Calculations on Cu1 La1 S1 Sr1 Te2 (Cmcm) with r2SCAN+rVV10 yield a cell volume per atom of 27.9 Å³/atom. Calculations on Ni5 Si1 (Pmmn) with MS-PBEl yield a mean density of states in a window of roughly ±0.4 eV centred on E$_{F}$ of 0.839 states/eV per atom, a spin polarization near E$_{F}$ of -36.80 % and a maximum site-projected spin moment of 0.459 μ_B. Calculations on Mo0.5W0.5Se2 on GaS with r2SCAN+rVV10 with HSE06 band edges (remark: this method failed a lab check: barrier for holes) yield a valence band offset of GaS with respect to Mo$_{0.5}$W$_{0.5}$Se$_{2}$ of -1.375 eV. With r2SCAN+rVV10, we obtain for Se1 Sr5 Te4 (I4/mmm) (temperature: 600 K) a phonon thermal conductivity of 2.9 W m-1 K-1, a κ$_{L}$ (isotopically pure) of 3.0 W m-1 K-1, a κ$_{L}$ at 100 nm grain size of 2.3 W m-1 K-1, a thermal diffusivity due to phonons of 2.6 mm²/s, a heat capacity at constant volume (C$_{v}$) of 1.15 MJ/(m³ K) and a heat-capacity-weighted anharmonic phonon linewidth as a percentage of frequency of 3.2. Calculations on Gd1 Ir1 O3 (Imma) with r2SCAN meta-GGA yield a net magnetization of 1.40 μB per atom. With r2SCAN+rVV10 with HSE06 band edges, we obtain for a lead-on-bismuth substitution (PbBi) in skippenite (Bi$_{2}$TeSe$_{2}$) (R$\bar{3}$m) (at the chemical potential limit most favorable to the defect) a defect formation energy with E$_{F}$ halfway between the VBM and CBM of 0.13 eV. With HSE06 hybrid DFT, we obtain for the (110) surface of Ba5 Ir2 O10 (C222$_{1}$) (a half-occupied layer of Ba$_{4}$O$_{2}$ termination above O, from the bulk band edges) a surface IP of 4.25 eV. With r2SCAN+rVV10, we obtain for LaLuO$_{3}$(100) [Pnma] on a ScNiSb(110) [F$\bar{4}$3m] substrate, fit 2 an interface separation energy of 2.12 J/m^2, a shortest distance across the interface of 1.95 angstrom and an interfacial dipole energy of -0.981 eV. Calculations on hole-type charge carriers in Pr1 Te2 Tl1 (R$\bar{3}$m) with r2SCAN+SOC (remark: The undoped crystal's own electrons and holes change the coefficient by 10 μV/K or more up to 10¹⁸ per cm³ at 900 K, and the second set's often at heavier doping and lower temperature too. Those values hang on the gap, and on giving electrons and holes the same relaxation time. r2SCAN usually makes a gap too narrow. In the DFT code and without spin-orbit coupling, HSE06 gives these bands a gap of 0.95 eV) yield a maximum S²σ/τ at 900 K for abs(S) ≥ 100 μV/K of 9.7 ×10¹⁰ W/(m K² s). Calculations on Ca2 Mn2 O2 S1 Se1 (Cm) (temperature: 300 K) with r2SCAN meta-GGA yield a lattice thermal conductivity (κ$_{l}$) along [100] of 3.5 W m-1 K-1, a κ$_{lat}$ (b axis) of 5.0 W m-1 K-1 and a LTC along the c-axis of 3.2 W m-1 K-1. Calculations on Cr1 La1 O6 Te1 (P$\bar{3}$1c) with r2SCAN+U yield an orientation-averaged linear expansion coefficient α(300 K) of 3.6 ppm/K, a mean coefficient of linear thermal expansion from 300 to 1000 K of 4.8 ppm/K, a full-QHA average linear expansion coefficient α at room temperature of 3.6 ppm/K, a mode-averaged Grüneisen parameter ⟨γ⟩ at room temperature of 0.66, a thermal pressure slope α$_{V}$·K$_{T}$ at room temperature of 1.5 MPa/K and a zero-point lattice expansion ΔV/V of 0.54 % of volume. With r2SCAN+rVV10, we obtain for Hf1 Se3 Tl2 (P2$_{1}$/m) a cell volume per atom of 27.8 Å³/atom. In experiments on Hf1 Se3 Tl2 (P21/m), the volume is 27.78 Å³/atom (296 K, diffraction). With r2SCAN meta-GGA, we obtain for Al1 Bi2 Ti6 (P$\bar{6}$2m) an electron occupation of the 3d subshell per titanium atom of 3.0, a normalized first moment of the occupied Ti 3d projected density of states about E$_{F}$ of -1.32 eV, an electron occupation of the 3p subshell per aluminum atom of 2.6, a normalized first moment of the occupied Al 3p projected density of states about E$_{F}$ of -2.21 eV, an electron occupation of the 6s subshell per bismuth atom of 1.6 and a normalized first moment of the occupied Bi 6s projected density of states about E$_{F}$ of -11.91 eV. With r2SCAN+rVV10, we obtain for Fm-3m LiBr(100) on I4/mmm Sr2TiO4(001) an interface separation energy of 0.916 J/m^2, a shortest distance across the interface of 2.01 angstrom and an interfacial dipole energy of 3.36 eV. With r2SCAN meta-GGA, we obtain for As4 Ca2 Cu1 Pt3 (P$\bar{4}$m2) an avg. Bader charge (Ca) of 1.47 e, an avg. Bader charge (Pt) of -0.83 e, an avg. Bader charge (Cu) of 0.18 e and an avg. Bader charge (As) of -0.16 e. With r2SCAN+rVV10 with HSE06 band edges, we obtain for the WSSe/ZrS$_{2}$ vdW heterojunction (remark: this method failed a lab check: barrier for holes) a valence band offset of ZrS$_{2}$ with respect to WSSe of -1.705 eV.